HSE06 run on bixbyite In2O3 (Ia-3), Ti on In's site next to Zn on In's site finished: complex binding energy ((Ti_In–Zn_In)⁺ from Ti_In⁺ + Zn_In⁰, positive means attraction) = 0.27 eV, complex binding energy ((Ti_In–Zn_In)⁰ from Ti_In⁺ + Zn_In⁻, positive means attraction) = 0.50 eV
HSE06 run on HfAs₂O₇ (P2₁/c), As-on-Hf antisite defect finished: ε(+/-) − Ev = 3.36 eV, Ec − ε(+/-) = 2.88 eV
HSE06 run on LiZrRuSb (F-43m) finished: theoretical lowest direct bandgap = 2.40 eV, theoretical SOC-corrected band gap = 1.89 eV, theoretical smallest direct gap including spin–orbit coupling (SOC) = 2.39 eV
HSE06 run on ZnₓMg₁₋ₓGeAs₂ (x = 0.25) (I-42d), random-alloy phase finished: theoretical SOC-corrected band gap = 1.28 eV, theoretical bowing parameter b of the energy gap = 0.31 eV
SCAN run on α-TeO₂ finished: theoretical lowest direct bandgap = 3.37 eV; vs measured: smallest direct gap 3.79 eV (alpha-TeO2 (paratellurite), powder, diffuse reflectance spectroscopy)
r2SCAN run on TiV8 (C2/m) finished: net spin moment = 0.00 μ_B/atom
r2SCAN run on ScNi₃Zn₂ (P6/mmm) finished: C_abs/V of a small sphere in water (400–700 nm) = 19 μm²/μm³, C_abs/V of a small sphere in water (700–1350 nm) = 3.7 μm²/μm³
rVV10 run on TiCl₂ (R3m), freestanding sheet, 3 ML finished: cleavage energy = 0.36 J/m^2
r2SCAN+D3(BJ) run on HfS₂ (R-3m), freestanding sheet, 2 ML finished: cleavage energy = 0.32 J/m^2
r2SCAN run on Sc₂Au₄ZnAl (R-3m) finished: density of states at the Fermi level = 0.45 per eV per atom
PBEsol run on Au₂In₂BiSb (P-4m2), +3% (001) biaxial strain finished: density of states N(E) averaged over approximately EF ± 0.2 eV = 0.362 states/eV per atom, average in-plane stress (tensile positive) = 2.895 GPa
r2SCAN run on Ba₂CuO₂Cl (R-3m) finished: avg. Bader charge (Ba) = 1.54 e, avg. Bader charge (Cu) = 0.42 e, avg. Bader charge (O) = -1.34 e, avg. Bader charge (Cl) = -0.84 e
r2SCAN run on PtZn₂Ga₈ (C2/m) finished: total DOS at the Fermi energy calculated with SOC = 0.27 per eV per atom
r2SCAN+rVV10 run on Cs3Ge2I7 (I4/mmm) finished: nearest-neighbour Ge–I distance = 2.94 angstrom, nearest-neighbour Cs–I distance = 3.81 angstrom
r2SCAN+rVV10 with HSE06 band edges run on F-43m ZnTe(110) on P-4m2 InGaAs2(112) [zincblende (110)], fit 2 (remark: not checked against measurements) finished: valence-band edge of ZnTe above that of InGaAs₂ = -0.26 eV, conduction-band edge of ZnTe above that of InGaAs₂ = 1.21 eV
r2SCAN+rVV10 run on SiO₂(100) [P4₁2₁2]/cubic Si(111), lattice match 2 finished: shortest interatomic distance across the interface = 1.66 angstrom
an estimate of Ce³⁺'s light (r2SCAN+U ΔSCF and a learned potential's force constants, scaled to measurement) run on calcium ferrite-type SrSc₂O₄ finished: estimated Ce³⁺ 5d→4f emission energy = 2.45 eV
r2SCAN with HSE06 band edges run on La5O2NS4 (C2/m), interstitial H, in the growth that favours it most finished: defect formation energy with EF halfway between the VBM and CBM = -0.03 eV
r2SCAN+rVV10 run on Y₆Sb₃As₂Se (C2/m) finished: density of states at the Fermi level = 0.18 per eV per atom
evGW@r2SCAN run on luzonite-type InGa₃As₄ finished: theoretical smallest direct gap = 1.062 eV; vs measured: In0.25Ga0.75As (alloy, F-43m): band gap 1.18 eV (film, strained on GaAs, optical measurement)
r2SCAN+rVV10 run on RhTc2O8 (C2/m) finished: E_f = -1.30 eV atom⁻¹
HSE06 run on Cu3Te6BrCl2 (P1) finished: theoretical band-gap energy = 0.00 eV
r2SCAN run on Na₂CN₂ (C2/m), T = 300 K finished: volumetric heat capacity at constant volume = 2.40 MJ/(m³ K)
r2SCAN+U run on Bi2CoSnO6 (P21/c) finished: hole mass along an axis tilted 22° from [101] = 3.3 m0, hole mass along the b-axis = 8.8 m0, hole mass along an axis tilted 13° from [10−1] = 9.5 m0
r2SCAN+rVV10 run on hexagonal MgTe(10-10)/trigonal SrMg₂N₂(10-11) finished: interfacial work of separation = 0.63 J/m^2, shortest interatomic distance across the interface = 2.07 angstrom, interface dipole Δ = 1.67 eV
r2SCANh run on tetragonal Mo₅Si₃ (I4/mcm) finished: net spin moment = 0.00 μ_B/atom
r2SCAN run on Ti2NbPt (P42/mmc) finished: net spin moment = 0.00 μ_B/atom
r2SCAN run on La₂NiAg (P4/mmm) finished: magnitude of the Ni quadrupole coupling constant = 1.91 MHz, highest nuclear quadrupole resonance frequency of nickel = 0.955 MHz, silver electric field gradient (Vzz) = -0.53 ×10²¹ V/m², electric field gradient asymmetry η at the silver nucleus = 0.00
r2SCAN+rVV10 and r2SCAN run on SrLaAgTeSe₂ (Cmcm) finished: Fröhlich α (electrons) = 2.55, stabilisation energy of the electron polaron = 54 meV, valence-band Fröhlich constant = 1.94, hole polaron stabilization energy = 40 meV, m* (hole polaron) = 0.96 m0, mean longitudinal optical phonon energy = 21 meV
r2SCAN run on La₂Co₃NiP₄ (P-4m2) finished: bulk modulus B0 = 143 GPa
r2SCAN run on Nd₂PdPtO₅ (P4₂/m) finished: E_f = -2.34 eV atom⁻¹
HSE06 run on HgSbTeI(010) (Cm), 4.2-Å-thick slab finished: surface IP = 5.53 eV